Computed values

[r²SCAN+rVV10 shifted to the HSE06 gap] Pb4SnPoS4 (R3m): long-wavelength refractive index = 4.42, high-frequency relative permittivity = 19.6, refractive index at a wavelength of 589 nm = 5.38, birefringence in the long-wavelength limit = 0.051, birefringence at 589 nm = 0.259, direct absorption edge (α = 1 μm⁻¹) = 0.67 eV
[DFT-HSE06] Ir4Ga3Ge (P4/mmm): calculated energy band gap = 0.0 eV
[r²SCAN with HSE06 band edges] Zr2ON2 (P1), O_i defect, under the most favorable growth conditions for the defect (remark: further charges may be stable): E_form at the VBM (q = -2) = 5.00 eV
[DFT-PBEsol] In3AlAs4 (P1): volume = 27 A^3/atom
[DFT-r2SCAN] BaEu2Si3O10 (P2_1/m): E_above_hull = 8 meV atom⁻¹, cohesive energy Ec = 6.25 eV/atom, mass per unit volume = 5.10 g/cc
[DFT-r2SCAN] Y2MnZnC (P4/mmm): absorptive part of the interband relative permittivity at 0.5 eV = 19, absorptive part of the interband relative permittivity at 0.75 eV = 17, absorptive part of the interband relative permittivity at 1 eV = 23, absorptive part of the interband relative permittivity at 1.25 eV = 18, absorptive part of the interband relative permittivity at 1.5 eV = 14, absorptive part of the interband relative permittivity at 2 eV = 18
[OFR2] YLuCr2O8 (I-4m2), NM calculation: DOS near EF (about ±0.4 eV) = 0.783 states/eV per atom
[DFT-r2SCAN] RbNa2AuO2 (Pnnm): C44 = 24.3 GPa, C55 = 25.2 GPa, C66 = 33.1 GPa
[HSE12s] MoRuHg (I4mm), constrained to the MoRuAu lattice (remark: without LO-TO splitting): highest optical phonon frequency at Γ = 249 1/cm
[DFT-r2SCAN] VCr3Si8 (P4/mmm): largest site-resolved magnetic moment = 0.40 μB, volume magnetization μ0M = 0.06 T, absolute spin polarisation at the Fermi level = 49 %, magnetic energy difference ΔE = E_other − EFM (lowest-energy other order) = 6 meV per magnetic atom
[DFT-r2SCAN] Li2InBr3 (P-4m2), pressurized to 4 GPa: volume = 24 A^3/atom
[HSE06 + SOC] MgHg2CdS4 (I-42m), holes: maximum S²σ/τ at 300 K for abs(S) ≥ 100 μV/K = 15 ×10¹⁰ W/(m K² s)
[DFT-r2SCAN] LiTaTeO6 (P-31c): optical dielectric constant calculated with r2SCAN = 4.66
[DFT-r2SCAN] NiPt (P2/m): largest sphere-integrated spin magnetic moment = 1.12 μB [experimental value: Ni0.5Pt0.5 (alloy, Fm-3m): ordered moment = 0.28 μB (for Ni, magnetic diffuse neutron scattering)]
[DFT-PBEsol] MgCuAl (Imma): polycrystalline longitudinal sound velocity = 6.324 km s⁻¹, polycrystalline transverse sound velocity = 3.715 km s⁻¹, ΘD (elastic) = 491.7 K
[DFT-HSE06] CsNaPtBr6 (P312): calculated minimum direct energy gap = 2.93 eV, calculated fundamental gap including spin–orbit effects = 2.85 eV, calculated minimum vertical band gap in the presence of SOC = 2.85 eV
[r²SCAN+rVV10] tin tetrafluoride (I4/mmm): dω/dP of the highest-frequency phonon = 1.6 cm-1/GPa, mode gamma of the highest-energy phonon = 0.11, smallest Gruneisen parameter of phonon modes at 50 cm-1 and above = -0.6, volumetric elastic modulus = 45 GPa
[DFT-HSE06] TiNi6Ga (P4/mmm), constrained to the CoNi6Ga lattice: DOS near EF (about ±0.2 eV) = 0.473 states/eV per atom
[DFT-r2SCAN] Ag4TiS5 (I4): average Bader charge of Ag = 0.54 e, average Bader charge of Ti = 1.83 e, average Bader charge of S = -0.80 e
[DFT-r2SCAN] NiCu8Au2 (C2/m): average Bader charge of Ni = -0.08 e, average Bader charge of Cu = 0.13 e, average Bader charge of Au = -0.47 e
[DFT (LDA)] VAg4 (C2/m): calculated energy band gap = 0.0 eV
[r²SCAN and r²SCAN+rVV10] ordered Mg0.5Cd0.5Se (P-4m2): maximum Pockels coefficient r_max = 2.63 pm/V, maximum n³r = 30.9 pm/V, highest n³r normalized by the relative permittivity in the field direction = 3.85 pm/V
[DFT-r2SCAN] Sr4Hf3SnO12 (001) surface (P-1), 2 O termination above 2 Hf, from the bulk band edges: surface EA = 1.2 eV
[r²SCAN+rVV10] GaAl2Te3 (C2/m): effective mass of electrons along the crystallographic b axis = 0.20 m_e, electron effective mass at 19° from [101] = 0.32 m_e, electron effective mass at 10° from [10−1] = 0.59 m_e